{"formula": "SnAlNaP2", "sg": "P3m1", "xc": "DFT-HSE06", "calculated lowest direct bandgap [eV]": 2.03}
{"formula": "Ga2InMg3Ca3", "sg": "P-62m", "xc": "DFT-r2SCAN", "mean net atomic charge of Ca from Bader analysis [e]": 1.32, "mean net atomic charge of Mg from Bader analysis [e]": 1.21, "mean net atomic charge of In from Bader analysis [e]": -2.81, "mean net atomic charge of Ga from Bader analysis [e]": -2.40}
{"formula": "α-IrV", "xc": "vdW-DF3-opt2", "spin magnetic moment μ_S on the vanadium atom [μ_B]": 0.00}
{"formula": "PdCeP", "sg": "P63/mmc", "xc": "DFT-r2SCAN", "imaginary dielectric function ε_2 (interband only) at 0.5 eV": 11, "imaginary dielectric function ε_2 (interband only) at 0.75 eV": 3.7, "imaginary dielectric function ε_2 (interband only) at 1 eV": 3.8, "imaginary dielectric function ε_2 (interband only) at 1.25 eV": 4.4, "imaginary dielectric function ε_2 (interband only) at 1.5 eV": 19, "imaginary dielectric function ε_2 (interband only) at 2 eV": 20}
{"formula": "Al2Cu2Te3S", "sg": "C2", "xc": "r2SCAN and r2SCAN+rVV10", "remark": "signs depend on the cell's orientation", "linear electrooptic coefficient r63 (electronic only) [pm/V]": -0.98, "linear electrooptic coefficient r52 (electronic only) [pm/V]": -0.97, "linear electrooptic coefficient r41 (electronic only) [pm/V]": -0.97, "linear electrooptic coefficient r43 (electronic only) [pm/V]": -0.79, "linear electrooptic coefficient r32 (electronic only) [pm/V]": -0.78, "linear electrooptic coefficient r12 (electronic only) [pm/V]": 0.25}
{"formula": "BiTeO4", "sg": "C2", "case": "missing O atom, Wyckoff 4c, x = 0.1, y = 0.3, z = 0.36", "xc": "r2SCAN with HSE06 band edges", "remark": "further charges may be stable", "zero-phonon line for electron capture in charge state +2 [eV]": 1.98, "relaxation energy for electron capture in charge state +2 [eV]": 1.40, "mean energy of the phonons coupled to electron capture by a center of charge +2 [meV]": 47, "S (Huang–Rhys, lower bound) for e⁻ capture at q = +2": 29.5, "classical NMP barrier (e⁻ capture, initial charge state +2) [eV]": 0.06}
{"formula": "Ta3WSe8", "sg": "P-6m2", "xc": "SCAN", "remark": "doubtful: it includes the strain energy of another functional's geometry", "E_f [eV per atom]": -0.75}
{"formula": "gallium arsenide (110) on top of zinc tin phosphide (110)", "measured": "the interface of GaAs with ZnSnP2: valence band offset = 0.13 eV (GaAs's edge is the higher), conduction band offset = 0.03 eV (in size, staggered gaps)", "xc": "r2SCAN+rVV10 with dielectric-dependent hybrid r2SCAN band edges", "remark": "not checked against measurements", "valence band discontinuity ΔE_v (positive if higher in the film) [eV]": 0.31, "conduction band discontinuity ΔE_c (positive if higher in the film) [eV]": -0.13}
{"formula": "Ta2TiC3", "sg": "Immm", "xc": "r2SCAN+DMFT at 600 K with a fixed double counting", "magnetic-ion contribution to the states at the poorer edge of the DMFT gap (0 if there is no gap or a wide band sets it) [%]": 0.00}
{"formula": "a-AlBaZrSiOx (Al:Ba:Zr:Si = 39:25:20:16)", "xc": "r2SCAN+rVV10", "remark": "a learned potential made the glass", "harmonic lattice specific heat C_V at 500 K [J/g·K]": 0.591, "harmonic lattice specific heat C_V at 600 K [J/g·K]": 0.617}
{"formula": "C12H20Ge2O2", "sg": "P21/c", "xc": "r2SCAN+rVV10", "Ge-site V_zz [×10²¹ V/m²]": 6.05, "η of the EFG at Ge": 0.02, "absolute value of the nuclear quadrupole coupling constant of germanium [MHz]": 28.7, "highest NQR transition frequency for Ge [MHz]": 4.78, "O-site V_zz [×10²¹ V/m²]": -19.5, "η of the EFG at O": 0.40}
{"formula": "AlB2-type tungsten diboride", "measured": "volume = 8.03 Å³/atom (diffraction)", "xc": "optB88-vdW", "volume per atom [Å³ per atom]": 8.9}
{"formula": "BiLaBa2O6", "sg": "C2/m", "case": "missing O atom, Wyckoff 4i, x = 0.27, y = 0, z = 0.19, growth conditions giving the defect its lowest formation energy", "xc": "r2SCAN with HSE06 band edges", "remark": "further charges may be stable", "energy of formation for net charge +2 with the electron chemical potential at the VBM [eV]": -3.02, "energy of formation for net charge +1 with the electron chemical potential at the VBM [eV]": -0.88, "energy of formation for net charge 0 with the electron chemical potential at the VBM [eV]": 1.25}
{"formula": "C9H12N2O", "sg": "P21", "measured": "volume = 8.90 Å³/atom (173 K, diffraction)", "xc": "r2SCAN+rVV10", "volume per atom [Å³ per atom]": 8.3}
{"formula": "orthorhombic Y2TiO5", "sg": "Pnma", "case": "Y vacancy, site 4c at 0.14 0.25 0.56", "xc": "r2SCAN with HSE06 band edges", "(−2/−3) CTL above the VBM [eV]": 1.98, "(−2/−3) CTL below the CBM [eV]": 3.21}
{"formula": "Cd2MnSe3", "sg": "P63mc", "xc": "DFT (LDA)", "remark": "not the ground state", "maximum spin magnetic moment on a single atom [μ_B]": 4.251}
{"formula": "Zn3NiY3", "sg": "Imm2", "xc": "DFT-r2SCAN", "volume magnetization μ_0M [T]": 0.036, "spin polarization at the Fermi level [%]": 3}
{"formula": "Mn5Ir", "sg": "Amm2", "xc": "DFT-r2SCAN", "elastic shear modulus [GPa]": 53.8, "Young's modulus (Y) [GPa]": 139, "negative ratio of transverse to axial strain": 0.29, "crystallographic density D_x [g cm⁻³]": 9.10, "bulk modulus of elasticity [GPa]": 111, "universal anisotropy": 0.88}
{"formula": "BaZn2O3", "sg": "Immm", "xc": "DFT-r2SCAN", "elastic shear modulus [GPa]": 56, "Young's modulus (Y) [GPa]": 146}
{"formula": "Mn4FeCo3", "sg": "Immm", "case": "(100) surface", "xc": "DFT-r2SCAN", "work function [eV]": 3.68}
{"formula": "Ti2NiIr2CuGa2", "sg": "P-4m2", "xc": "DFT-r2SCAN", "Ti-site V_zz [×10²¹ V/m²]": -0.19, "η of the EFG at Ti": 0.42, "absolute value of the nuclear quadrupole coupling constant of titanium [MHz]": 1.12, "highest NQR transition frequency for Ti [MHz]": 0.236, "Ni-site V_zz [×10²¹ V/m²]": -0.17, "η of the EFG at Ni": 0.31}
{"formula": "melt-quenched amorphous Al2O3", "case": "substitutional In impurity at the Al site", "xc": "DFT-HSE06", "remark": "this method failed its lab check; a learned potential made the glass", "SD of the (0/-1) level above E_V over sites [eV]": 0.26, "SD of the (-1/-2) level above E_V over sites [eV]": 0.51, "SD of the (0/-2) level above E_V over sites [eV]": 0.32}
{"formula": "Pt2MoTa", "sg": "Pmmm", "xc": "MS1", "electronic DOS in a window of about ±0.2 eV centered on the Fermi energy [states/eV per atom]": 0.705, "average band velocity magnitude at E_F [10⁵ m/s]": 3.828}
{"formula": "Be2Si2As3P", "sg": "C2", "xc": "DFT-r2SCAN", "mean net atomic charge of Be from Bader analysis [e]": 1.58, "mean net atomic charge of Si from Bader analysis [e]": 1.57, "mean net atomic charge of As from Bader analysis [e]": -1.47, "mean net atomic charge of P from Bader analysis [e]": -1.87}
{"formula": "Ca2CuP2O8", "sg": "P-1", "xc": "DFT-HSE06", "highest Cu on-site moment magnitude within atom-centered spheres [μ_B]": 0.76}
{"formula": "Sr2GeSe4", "sg": "P21/m", "xc": "r2SCAN+rVV10", "electron m* at 3° relative to the c axis [m0]": 0.46, "effective electron mass in the b direction [m0]": 0.57, "electron mass in a direction 3° away from the perpendicular to the b–c plane [m0]": 3.0}
{"formula": "Zn5MoZr6", "sg": "Cmmm", "xc": "DFT-r2SCAN", "number of 4d electrons per zirconium atom in filled states": 3.4, "occupied Zr 4d band center relative to the Fermi level [eV]": -1.62, "number of 4d electrons per molybdenum atom in filled states": 5.5, "occupied Mo 4d band center relative to the Fermi level [eV]": -1.48, "number of 3d electrons per zinc atom in filled states": 9.9, "occupied Zn 3d band center relative to the Fermi level [eV]": -7.13}
{"formula": "PdIr2Mg3Y3", "sg": "P-62m", "xc": "DFT-r2SCAN", "CIELAB lightness": 80, "b* value": 0.00}
{"formula": "CaBaN", "sg": "R3m", "xc": "r2SCAN+rVV10", "density of states at the Fermi level [per eV per atom]": 0.33}
{"formula": "B1 barium sulfide", "case": "missing Ba atom, under the most favorable growth conditions for the defect", "xc": "r2SCAN+rVV10 with HSE06 band edges", "remark": "further charges may be stable", "energy of formation for net charge +4 with the electron chemical potential at the VBM [eV]": 1.15, "energy of formation for net charge +3 with the electron chemical potential at the VBM [eV]": 1.38, "energy of formation for net charge +2 with the electron chemical potential at the VBM [eV]": 1.45, "energy of formation for net charge +1 with the electron chemical potential at the VBM [eV]": 2.51, "energy of formation for net charge 0 with the electron chemical potential at the VBM [eV]": 3.38, "energy of formation for net charge -1 with the electron chemical potential at the VBM [eV]": 3.88}
{"formula": "wurtzite AlN", "sg": "P63mc", "case": "Si on Al's site next to a vacancy of Al", "xc": "PBE0", "remark": "v_Al can rearrange into a lower defect", "binding energy (positive if bound) for (Si_Al–v_Al)•• from Si_Al• + v_Al• [eV]": -0.43, "binding energy (positive if bound) for (Si_Al–v_Al)• from Si_Al• + v_Al× [eV]": 0.37, "binding energy (positive if bound) for (Si_Al–v_Al)× from Si_Al• + v_Al′ [eV]": 1.04, "binding energy (positive if bound) for (Si_Al–v_Al)′ from Si_Al• + v_Al′′ [eV]": 1.40, "binding energy (positive if bound) for (Si_Al–v_Al)′′ from Si_Al• + v_Al′′′ [eV]": 1.83}
{"formula": "W3TaHf4Si4", "sg": "I-42m", "xc": "DFT-PBEsol", "lowest ω_opt(Γ) (< 0 if imaginary) [cm-1]": -26.99}